crystal; symmetry; case; expt.; functional; remark; calculated VBM–CBM gap [eV]
lithium strontium tantalum oxide (LiSr3TaO6); R-3c, #167; -; -; HSE06; -; 5.4
Sr2YScAg4Zn4; C2/m; +2.25% shear strain between [001] and [010]; -; PBEsol; -; 0.0
VSc2AsO8; I-4, #82; -1% uniaxial strain parallel to [001]; -; HSE06; -; 4.3
W2OF8; P1, #1; -; -; HSE06; -; 1.6
NiSO4; Pmn21, #31; -; -; HSE06; -; 5.3
Hf2ZrRh3 intermetallic; P-3m1, #164; -; -; r2SCAN; -; 0.0
C4H9PO4S; Pc; +3% uniaxial strain along [001]; -; r2SCAN0; -; 6.4
Pb2Cs3I5Cl2; I4/mmm, #139; -; -; r2SCAN+rVV10; -; 2.1
C10H13N3O7; P21, #4; -; -; HSE06; -; 3.9
yttrium iron germanide (YFe2Ge2); I4/mmm, #139; -; band gap = 0 eV (a metal, no gap); PBEsol+DMFT; -; 0.0
Li4Tb3TmSe8; R-3m; -; -; HSE06; 4f levels left out; 2.3
Pd2AgZn intermetallic; Fm-3m, #225; under 16 GPa pressure; -; HSE06; -; 0.0
barium strontium mercury arsenide (BaSrHgAs2); Cmc21, #36; -; -; HSE06; -; 0.7
lead chromium oxide (Pb2CrO5); C2/m, #12; -; Pb2CrO5 (C2/m): band gap = 2.4 eV (film, spectral photoconductivity); DD-RSH-CAM with spin-orbit coupling; -; 3.5
Pd8SbP2; C2/m, #12; -0.75% (100) biaxial strain; -; BEEF-vdW; -; 0.0
rubidium manganese titanium sulfide (RbMnTiS3); P-1, #2; -; -; HSE06; -; 1.7
lead copper manganese chloride (PbCu2MnCl8); P-1, #2; -; -; HSE06; -; 0.2
Mg4HgSe2Te3; R3m, #160; +0.8% uniaxial strain parallel to [11-20]; -; HSE06; -; 1.5
zinc selenide (ZnSe); -; +1% uniaxial strain parallel to [110]; unstrained ZnSe (F-43m): band gap = 2.8 eV (0 K); HSE12s; -; 2.6
Co3(C4O4)2(OH)2; C2/m, #12; -; -; HSE06; -; 3.3
manganese hafnium bromide (MnHfBr6); R-3, #148; -; -; HSE06; -; 3.6
Y7LaSr8Te4S12; R3m, #160; -; -; PBEsol; -; 0.0
Nb3TiTe3I5; Cm, #8; -; -; HSE06; -; 1.1
ZnMnF6; R-3; -; -; HSE06; -; 4.8